With the Hubbard-I limit (on PBEsol, with multiplets scaled to measurement), we obtain for europium hydride chloride (EuHCl) (P4/nmm, no. 129) a f-ion valence in the Hubbard-I approximation of 2.